Simulation summary

## RbMnSbCl6 [#149]
r²SCAN+U+rVV10 results
nearest-neighbour bond length d(Mn–Cl): 2.55 Å
nearest-neighbour bond length d(Sb–Cl): 2.66 Å
nearest-neighbour bond length d(Rb–Cl): 3.24 Å

## Zr2SiAsS2 [P-4m2]
r²SCAN results
imaginary part of the dielectric constant due to interband transitions at 0.5 eV: 16
imaginary part of the dielectric constant due to interband transitions at 0.75 eV: 10
imaginary part of the dielectric constant due to interband transitions at 1 eV: 11
imaginary part of the dielectric constant due to interband transitions at 1.25 eV: 15
imaginary part of the dielectric constant due to interband transitions at 1.5 eV: 14
imaginary part of the dielectric constant due to interband transitions at 2 eV: 12

## C20H16Br2CuN8O8 [#2]
HSE results
computed minimum direct band gap: 3.02 eV

## CePmO2Te [I4mm]
r²SCAN results
effective valence band density of states (300 K): 1.2e+21 per cm³
spacing between the uppermost valence band and the next one of like spin: 1.24 eV
energy offset to the valence-band maximum of the other spin channel: 1.32 eV

## LaY2Ta3O12 [C2/c]
HSE results
computed electronic band gap: 5.72 eV

## Rb3Ac2BiS6 [#12], point defect H_{i}, in the growth limit that most favours this defect
r²SCAN+rVV10 with HSE06 band edges results
formation energy with the Fermi level at midgap: 1.51 eV

## Na2MgPdH6 [P4/mmm]
r²SCAN results
bandwidth of hyperbolic dispersion: 2.27 eV
interband ε2 averaged over 800–2500 nm: 3.6

## Nb9O8N [#123]
r²SCAN results
bulk modulus B: 261 GPa

## NiPd3Te2 [#72]
r²SCAN results
Ni-3d N(EF) per eV per Ni atom: 0.99
Pd-4d N(EF) per eV per Pd atom: 0.44
Te-5s N(EF) per eV per Te atom: 0.065
Te-5p N(EF) per eV per Te atom: 0.60

## CdSnP2(100) covered by BaTe3(001)
r²SCAN+rVV10 with HSE06 band edges results
valence-band edge of BaTe3 above that of CdSnP2: -0.23 eV
conduction-band edge of BaTe3 above that of CdSnP2: -0.05 eV

## MgPtAuIn [#99]
r²SCAN results
imaginary part of the dielectric constant due to interband transitions at 0.5 eV: 33
imaginary part of the dielectric constant due to interband transitions at 0.75 eV: 50
imaginary part of the dielectric constant due to interband transitions at 1 eV: 43
imaginary part of the dielectric constant due to interband transitions at 1.25 eV: 25
imaginary part of the dielectric constant due to interband transitions at 1.5 eV: 16
imaginary part of the dielectric constant due to interband transitions at 2 eV: 17

## Ca2HfCrC2N2 [#194], double counting: fixed, bands: r2scan, kelvin: 600
r²SCAN+DMFT at 600 K with a fixed double counting, paramagnetic results
energy gap from paramagnetic DMFT: 0.0 eV
largest screened local moment along one axis from paramagnetic DMFT: 0.66 μB
largest equal-time local moment ⟨m_z²⟩^(1/2) from dynamical mean-field theory (DMFT): 1.97 μB

## KLiHfCl6 [P-31c]
r²SCAN+rVV10 results
heat capacity per unit mass at constant volume and 298 K: 0.481 J g⁻¹ K⁻¹

## AuPS2 [#8], +2.4% strain along the [001] axis, no transverse cell relaxation
DD-RSH-CAM+SOC results
computed electronic band gap: 0.91 eV

## Zr2B [#160]
r²SCAN results
real part of the dielectric function at 633 nm: -4.3
ε″(633 nm): 21

## Ca3Pt2Au [#65]
r²SCAN results
ρλ product along the least favorable axis: 19.6 ×10⁻¹⁶ Ω m²

## Mg5MnO6 [#12]
r²SCAN+U results
spacing between the uppermost valence band and the next one of like spin: 0.00 eV

## HfZrAgAu [#99]
r²SCAN results
density of states at the Fermi level: 0.51 per eV per atom

## Na6SnCl8 [Fm-3m]
r²SCAN+rVV10 results
principal EFG component Vzz at the Na site: 0.099 ×10²¹ V/m²
asymmetry parameter η of the Na EFG tensor: 0.64
Na quadrupolar coupling magnitude: 0.248 MHz
highest Na NQR frequency: 0.132 MHz
principal EFG component Vzz at the Sn site: 0.00 ×10²¹ V/m²

## Mg2CuAgAs2 [Pm]
r²SCAN results
Cu 3d orbital occupancy per atom: 9.8
copper 3d band centre (filled states only, Fermi level at zero): -3.96 eV
Ag 4d orbital occupancy per atom: 9.8
silver 4d band centre (filled states only, Fermi level at zero): -6.15 eV
As 4s orbital occupancy per atom: 1.8
arsenic 4s band centre (filled states only, Fermi level at zero): -11.59 eV

## Gd2Mn2O7 [P21]
r²SCAN results
cell volume per atom: 11.2 A^3/atom

## Mn3GaC [Pm-3m]
r²SCAN results
cell volume per atom: 12.6 A^3/atom
experiment: volume 11.83 Å³/atom (diffraction)

## tetragonal perovskite PbTiO3 (100), terminated by PbO over TiO2 and, on the other side, terminated by TiO2 over PbO
r²SCAN results
average surface energy: 0.83 J m-2
isotropic part of the mean tensile surface stress: 1.7 N/m

## SnO [#31], at a temperature of 600 K
r²SCAN+rVV10 results
intragranular κ_lat along the a axis (grain size 100 nm): 8.0 W/mK
lattice contribution to the thermal conductivity along b within one grain of size 100 nm: 1.1 W/mK
κL ∥ c (within one 100 nm grain): 2.0 W/mK